ZrZnGa2 in P4/mmm
functional: AM05
atomic volume: 16 Å³ per atom

Ca8AuIn2 in C2/m
functional: r²SCAN
ΔHf: -0.4 eV atom⁻¹

Li3CuBr6 in R3
functional: PBEsol
magnetization M: 0.2 μB per atom

Rb2Ag2ThO4 in C2/m
functional: LDA
ΔHf: -2.0 eV atom⁻¹

β-HgS in F-43m
functional: PBEsol
atomic volume: 26 Å³ per atom
observed: volume = 25.05 Å³/atom (diffraction)

In4Sn2Bi5 in C2/m
functional: r2SCAN+rVV10
DOS at EF with SOC: 0.42 per eV per atom

Rh5PtIn6 in Cmmm
functional: r²SCAN
atomic volume: 17 Å³ per atom

LiSc2Cl6 in R3
functional: r²SCAN
Nv at room temperature: 1e+20 cm⁻³

KMo2O2Cl7 in C2/c
functional: r2SCAN+U+rVV10
44 component of the elastic stiffness tensor in Voigt notation: 9.0 GPa
55 component of the elastic stiffness tensor in Voigt notation: 6.8 GPa
66 component of the elastic stiffness tensor in Voigt notation: 3.6 GPa
15 component of the elastic stiffness tensor in Voigt notation: -0.4 GPa
25 component of the elastic stiffness tensor in Voigt notation: -1.4 GPa
35 component of the elastic stiffness tensor in Voigt notation: -3.1 GPa

Cs3PaSn2Te6 in C2/m
functional: r2SCAN+rVV10
mean atoms-in-molecules (AIM) charge on Cs: 0.75 e
mean atoms-in-molecules (AIM) charge on Pa: 1.90 e
mean atoms-in-molecules (AIM) charge on Sn: 0.77 e
mean atoms-in-molecules (AIM) charge on Te: -0.95 e

Y3FeC4 in Immm
functional: r2SCAN + SOC
magnetic anisotropy energy density: 0.46 MJ/m³
anisotropy energy E_ani: 0.32 meV per magnetic atom

CoGeS in P21/c
functional: r2SCAN + SOC
remark: The undoped crystal's own electrons and holes change the coefficient by 10 μV/K or more up to 10¹⁸ per cm³ at 300 K, up to 10²⁰ at 600 K and up to 10²⁰ at 900 K, and the second set's often at heavier doping and lower temperature too. Those values hang on the gap, and on giving electrons and holes the same relaxation time. r2SCAN usually makes a gap too narrow. HSE06 gives these bands a gap of 0.39 eV
electrical conductivity per relaxation time σ/τ of the undoped material in its most conductive direction at room temperature: 0.11 ×10¹⁸ per Ω m s
electrical conductivity per relaxation time σ/τ of the undoped material in its most conductive direction at 600 K: 2.5 ×10¹⁸ per Ω m s
electrical conductivity per relaxation time σ/τ of the undoped material in its most conductive direction at 900 K: 8.5 ×10¹⁸ per Ω m s
undoped conductivity-to-relaxation-time ratio in the second most conductive principal direction at room temperature: 0.088 ×10¹⁸ per Ω m s
undoped conductivity-to-relaxation-time ratio in the second most conductive principal direction at 600 K: 1.7 ×10¹⁸ per Ω m s
undoped conductivity-to-relaxation-time ratio in the second most conductive principal direction at 900 K: 5.4 ×10¹⁸ per Ω m s

CaV4O4(PO4)4 in P-1
functional: r2SCAN+U
45 component of the elastic stiffness tensor in Voigt notation: 1.2 GPa
46 component of the elastic stiffness tensor in Voigt notation: 6.0 GPa
56 component of the elastic stiffness tensor in Voigt notation: 9.7 GPa

K3PmHo2S6 in C2/m
functional: HSE06
remark: 4f levels left out
theoretical smallest direct band-gap energy Eg,dir: 3.60 eV

fcc Au(110) contact to cubic MgAl2O4(110)
functional: r2SCAN+rVV10 with HSE06 band edges
remark: this method failed a lab check: a barrier's change between two metals on one substrate
Schottky barrier Φn: 3.99 eV
Schottky barrier Φp: 3.28 eV

Ta3MnFe2 in Cmmm
functional: r²SCAN
5d-projected local density of states at the Fermi level per eV per tantalum atom: 0.48
3d-projected local density of states at the Fermi level per eV per manganese atom: 0.37
3d-projected local density of states at the Fermi level per eV per iron atom: 0.54